First-principles data

triclinic Ca1 Ge1 O4 in P1, #1 | r2SCAN meta-GGA | average volume per atom 15 Å³/atom
orthorhombic Ag2 Ge3 Hg1 Yb3 in Amm2, #38 | MACE-MPA-0 (machine-learned potential) | average volume per atom 22 Å³/atom
tetragonal C16H40CuN14 in I4/m, #87 | r²SCAN+rVV10 | average volume per atom 9 Å³/atom
monoclinic C7 Nb10 in C2/m, #12 | r²SCAN+rVV10 | average volume per atom 13 Å³/atom
RhTeS2 in C2/m, +2.4% biaxial strain in the (001) plane | N12 | average volume per atom 21 Å³/atom
hexagonal Pt3 Rh1 in P-6m2, #187 | DFT-LDA | average volume per atom 14 Å³/atom
TiPd3Zn2 in P4/mmm | r2SCAN meta-GGA | average volume per atom 14 Å³/atom
La4Mg5Ge6 in Cmc21 | r2SCAN meta-GGA | average volume per atom 25 Å³/atom; vs observed: volume 24.43 Å³/atom (296 K, diffraction)
tetragonal Ag1 Na2 S4 Sb1 in I-4, #82 | r²SCAN+rVV10 | average volume per atom 24 Å³/atom
trigonal Ga2 Se1 Te1 in P-3m1, #164 | rev-vdW-DF2 | average volume per atom 28 Å³/atom
trigonal At1 Cl2 Cs3 in P-3m1, #164 | r²SCAN+rVV10 | average volume per atom 47 Å³/atom
orthorhombic As2 Se4 Si1 in Pccm, #49 | rev-vdW-DF2 | average volume per atom 27 Å³/atom
CuHg2GaTe4 in I-4 | r2SCAN meta-GGA | average volume per atom 31 Å³/atom
rhombohedral Ni3 Y1 in R-3m, #166 | r2SCAN meta-GGA | average volume per atom 14 Å³/atom; vs observed: volume 14.57 Å³/atom (diffraction)
triclinic Mn7 O48 P12 W1 in P1, #1 | r2SCAN meta-GGA | average volume per atom 11 Å³/atom
trigonal As1 Ni1 Te1 in P3m1, #156 | rVV10 | average volume per atom 21 Å³/atom
tetragonal As1 O5 Ta1 in P4/nmm, #129, ε_[110] = -2.4%, uniaxial | r²SCAN+rVV10 | average volume per atom 13 Å³/atom
tetragonal Nb1 Pd4 in I4/m, #87, under biaxial strain of -1.5% in the (001) plane | AM05 | average volume per atom 15 Å³/atom
cubic Pd1 Sb2 in Fm-3m, #225 | optB88-vdW | average volume per atom 24 Å³/atom; vs observed: Pd1 Sb2 (Pa-3): volume 22.45 Å³/atom (diffraction)
cubic Lu2Ge2O7 | r2SCAN meta-GGA | average volume per atom 11 Å³/atom; vs observed: Lu2Ge2O7 (P41212): volume 12.57 Å³/atom (diffraction)
Mg2PN3 in Cmc21, +1% biaxial strain in the (100) plane | PET-OMat-S (machine-learned potential) | average volume per atom 11 Å³/atom; vs observed: unstrained Mg2PN3 (Cmc21): volume 10.87 Å³/atom (diffraction)
bcc Fe, under biaxial strain of +3% in the (110) plane | OFR2 | average volume per atom 11 Å³/atom; vs observed: unstrained Fe (Im-3m): volume 11.77 Å³/atom (300 K, diffraction)
orthorhombic O6 Rh3 Zn1 in Cmmm, #65 | r2SCAN meta-GGA | average volume per atom 11 Å³/atom
orthorhombic Ge3 Si6 Sn1 in Imm2, #44 | DFT-LDA | average volume per atom 21 Å³/atom